DFT results

According to harmonic phonons (r²SCAN+U, with PBEsol+U's Born charges), MgCr2O4 (Cmcm) has a vibrational entropy at 298 K by r2SCAN+U of 104.3 J/(mol K), a lowest phonon among the waves that double the cell (negative if imaginary) by r2SCAN+U of 49 cm⁻¹, a ratio of the lowest phonon gap's upper edge to its lower (1 if there is no gap) by r2SCAN+U of 1, a highest phonon at Γ without the LO shift by r2SCAN+U of 702 cm⁻¹, a most imaginary phonon (negative, or 0 if there is none) by r2SCAN+U of 0 cm⁻¹ and a lowest optical phonon at Γ (negative if imaginary) by r2SCAN+U of 70 cm⁻¹. As measured, MgCr2O4 (Fd-3m) has a highest zone-centre phonon of 684 cm⁻¹ (single crystal, Raman). As measured, MgCr2O4 (spinel) has a standard entropy of 118.3 J/(mol K) (298 K, normal spinel, includes magnetic entropy). According to harmonic phonons (r²SCAN+U, with PBE+U's Born charges), calcite-type cobaltous carbonate (CoCO3) has a vibrational entropy at 298 K by r2SCAN+U of 74.0 J/(mol K), a lowest phonon among the waves that double the cell (negative if imaginary) by r2SCAN+U of 118 cm⁻¹, a ratio of the lowest phonon gap's upper edge to its lower (1 if there is no gap) by r2SCAN+U of 1.72, a highest phonon at Γ without the LO shift by r2SCAN+U of 1411 cm⁻¹, a most imaginary phonon (negative, or 0 if there is none) by r2SCAN+U of 0 cm⁻¹ and a lowest optical phonon at Γ (negative if imaginary) by r2SCAN+U of 177 cm⁻¹. Experimentally, CoCO3 (R-3c) has a standard entropy of 88.9 J/(mol K) (powder, 298.15 K, heat-pulse calorimetry).